Q: What does r²SCAN give for tetragonal Ta5Si3?
A: The net spin moment is 0.00 Bohr magnetons per atom.

Task: estimate the r2SCAN+rVV10 result for Pnma calcium titanate (001) with a F-43m gallium nitride (110) overlayer.
Answer: ideal work of separation 1.69 J m⁻², shortest interatomic distance across the interface 1.88 angstrom and interfacial dipole shift 1.27 eV

Task: estimate the SevenNet-0 (machine-learned potential) result for trigonal Ga2Cu2ScY in P-3m1 (at p = 6 GPa).
Answer: lowest Γ-point phonon frequency excluding acoustic modes (imaginary reported as negative) 86.11 cm⁻¹

Q: What does r2SCAN+rVV10 give for TlAgUSe4 in P-1?
A: The magnetization is 0.10 T and the spin polarisation at the Fermi level is 54 %.

Q: What does r2SCAN+rVV10 give for La5PtTe4 in I4/mmm?
A: The density of states at the Fermi level is 0.75 per eV per atom.

Task: estimate the r²SCAN result for scheelite-type AgTcO4 in I41/a.
Answer: ratio of bulk modulus to shear modulus 3.69, P-wave velocity VP 3.51 km s⁻¹, S-wave velocity VS 1.57 km s⁻¹, average speed of sound 1.77 km s⁻¹, TD 221 K and lower limit of lattice thermal conductivity 0.65 W m⁻¹ K⁻¹

Q: What does r2SCAN with HSE06 band edges give for Dy on Sn's site in TiSn3O8 in Immm (site 2b at 0 0.5 0.5) (remark: further charges may be stable)?
A: The number of unpaired electrons outside 4f shells in charge state 0 is 1 and the number of unpaired electrons outside 4f shells in charge state -1 is 0.00.

Task: estimate the DD-RSH-CAM result for Se_As in orthorhombic Cd2SiAs4 in Pnma (4c lattice site at (0.1, 0.25, 0.96) in reduced coordinates) (remark: further charges may be stable).
Answer: (+1/0) defect level above the top of the valence band 0.76 eV and donor ionization energy (+1/0) 0.02 eV

Task: estimate the r2SCAN+U result for monoclinic GaIn2CeCl6 in P21/c.
Answer: principal component of the electric field gradient at the indium site 1.34 ×10²¹ V/m², EFG asymmetry parameter η at the In site 0.69, size of the In NMR quadrupolar coupling CQ 25.0 MHz, highest ν_NQR(In) 4.00 MHz, principal component of the electric field gradient at the gallium site 0.95 ×10²¹ V/m² and EFG asymmetry parameter η at the Ga site 0.42

Task: estimate the r2SCAN+rVV10 shifted to the HSE06 gap result for monoclinic C12H9BrClN3O3 in Cc.
Answer: energy at which direct absorption first reaches 1 per micrometre 3.36 eV, calculated absorption onset relative to the band gap 0.01 eV, energy at which direct absorption first reaches 10 per micrometre 3.40 eV, direct absorption coefficient at 589 nm 0.00 per μm and limiting efficiency of a 0.5-micrometre-thick solar cell based on the direct absorption spectrum 1.9 %

Q: What does r²SCAN give for orthorhombic Zn2AuLa in Cmcm?
A: The λ at the reflectance dip is 630 nm and the dip reflectivity R_dip is 56 %.

Task: estimate the HLE17 result for monoclinic Mo8Nb2Ta in C2/m.
Answer: calculated band gap 0.00 eV

Task: estimate the r2SCAN+D3(BJ) result for monoclinic ordered Mo0.75W0.25SSe in Pm.
Answer: E_form -0.88 eV atom⁻¹

Task: estimate the r2SCAN+rVV10 result for Ag2MgP2S6 in C2/c.
Answer: n(Ag 4d) per atom summed over filled states 9.8, occupied Ag 4d band center relative to the valence band maximum -2.87 eV, n(P 3p) per atom summed over filled states 2.9, n(S 3p) per atom summed over filled states 4.7 and occupied S 3p band center relative to the valence band maximum -2.66 eV

Q: What does r2SCAN+rVV10 give for Sr3In2As4 in C2/c (at 600 K)?
A: The Λ_median of heat-carrying phonons is 10 nm, the v_median of heat-carrying phonons is 2.2 km s⁻¹ and the median phonon lifetime (heat-carrying modes) is 4.1 ps.

Task: estimate the r²SCAN result for orthorhombic Fe6ZrHf5 in Cmmm.
Answer: Hf 5d projected DOS at the Fermi level (states/eV per Hf atom) 0.20, Zr 4d projected DOS at the Fermi level (states/eV per Zr atom) 0.21 and Fe 3d projected DOS at the Fermi level (states/eV per Fe atom) 0.32

Task: estimate the PBEsol, at the ground state's structure result for X2-Y2SiO5 in C2/c.
Answer: predicted Ce³⁺ 5d level position below the host CBM 0.50 eV

Q: What does r²SCAN give for monoclinic CsO2 in C2/m?
A: The C46 is -4.7 GPa.

Q: What does GGA-PBEsol give for BaFeO3 in Pm-3m (-0.75% biaxial strain in the (001) plane)?
A: The net spin moment is 0.69 Bohr magnetons per atom.
Experiment gives unstrained BaFeO3 (cubic perovskite, Pm-3m) a saturation moment per atom of 0.7 μB (powder, in a saturating field, magnetisation).

Task: estimate the r²SCAN result for tetragonal AlFe in P4/mmm.
Answer: unscreened Drude plasma energy 4.71 eV, minimum principal-axis bare plasma energy ħω_p,min 4.58 eV, lowest plasmon excitation energy 19.16 eV, total solar absorptance of an opaque surface 46 %, visible light transmittance of a 10 nm film 30 % and width of the hyperbolic region 0.00 eV

Q: What does r²SCAN give for rhombohedral Al3Pt4Hf in R-3m?
A: The σ_abs/V for a small spherical nanoparticle in water at λ = 400–700 nm is 21 μm²/μm³ and the σ_abs/V for a small spherical nanoparticle in water at λ = 700–1350 nm is 4.2 μm²/μm³.

Q: What does r2SCAN+U give for monoclinic Mn2CuRb3Cl9 in C2/m?
A: The size of the Mn NMR quadrupolar coupling CQ is 15.4 MHz and the highest ν_NQR(Mn) is 4.61 MHz.

Q: What does r2SCAN+rVV10 give for triclinic C11H15BF2 in P-1?
A: The cell volume per atom is 8.2 Å³/atom.

Q: What does r2SCAN+rVV10 give for rhombohedral In2MgSe4 in R-3m (for T = 600 K)?
A: The single-grain lattice thermal conductivity κl (a axis, 100 nm grain) is 3.0 W m⁻¹ K⁻¹, the b-axis lattice thermal conductivity of a single 100 nm grain is 3.0 W m⁻¹ K⁻¹ and the phonon thermal conductivity in the c direction inside one 100 nm grain is 0.48 W m⁻¹ K⁻¹.